Calculated properties

Crystal; Space group; Theory; Result
In2CrCl4; I4/mmm; r²SCAN+U+rVV10; "interband contribution to ε_2 at 0.5 eV 1.2; interband contribution to ε_2 at 0.75 eV 2.0; interband contribution to ε_2 at 1 eV 1.9; interband contribution to ε_2 at 1.25 eV 0.90; interband contribution to ε_2 at 1.5 eV 0.45; interband contribution to ε_2 at 2 eV 0.48"
C8H12Br2N5ORe; P-1; r²SCAN+rVV10; "electric field gradient (EFG) V_zz at rhenium nuclei -15.7 ×10²¹ V/m²; electric field gradient asymmetry η at the rhenium nucleus 0.47; Re quadrupolar coupling constant C_Q (absolute value) 736 MHz; highest zero-field quadrupole resonance frequency of the Re nuclei 212 MHz; electric field gradient (EFG) V_zz at oxygen nuclei 13.5 ×10²¹ V/m²; electric field gradient asymmetry η at the oxygen nucleus 0.05"
Li5Y5Al4Si2P4N20; I-4; an estimate of Ce³⁺'s light (PBEsol ΔSCF and a learned potential's force constants, scaled to measurement); estimated E_em (Ce³⁺, 5d→4f) 2.34 eV
Sc3PdAu2In3; P-62m; r²SCAN; "L* value 79; CIELAB red-green coordinate a* 1; b* coordinate in CIELAB colour space 8; chroma (C*_ab) 8"